{"formula": "hexagonal MnFe₃In₃GaO₁₂", "sg": "P6₃/mmc, hexagonal", "xc": "r2SCAN+U", "average volume per atom [Å³ per atom]": 11}
{"formula": "monoclinic La₄CO₂S", "sg": "P2/m, monoclinic", "xc": "r²SCAN", "average volume per atom [Å³ per atom]": 20}
{"formula": "monoclinic In₂Al₂PSbAs₂", "sg": "Pm, monoclinic", "xc": "WC", "average volume per atom [Å³ per atom]": 27}
{"formula": "cubic potassium telluride (K₂Te)", "sg": "Fm3̄m, cubic", "xc": "BEEF-vdW", "average volume per atom [Å³ per atom]": 48, "experiment": "volume 46.50 Å³/atom (diffraction)"}
{"formula": "Li24Mn7Cr5O36", "sg": "P1", "xc": "r2SCAN+U", "average volume per atom [Å³ per atom]": 8}
{"formula": "hexagonal Y₁₀RuAl₃", "sg": "P6₃/mmc, hexagonal", "xc": "r²SCAN", "average volume per atom [Å³ per atom]": 27, "experiment": "volume 27.28 Å³/atom (293 K, diffraction)"}
{"formula": "rhombohedral MoTeS", "sg": "R3m, rhombohedral", "xc": "r2SCAN+rVV10", "average volume per atom [Å³ per atom]": 21}
{"formula": "Cd4STe3", "sg": "P-43m", "xc": "Stillinger-Weber (force field)", "average volume per atom [Å³ per atom]": 32}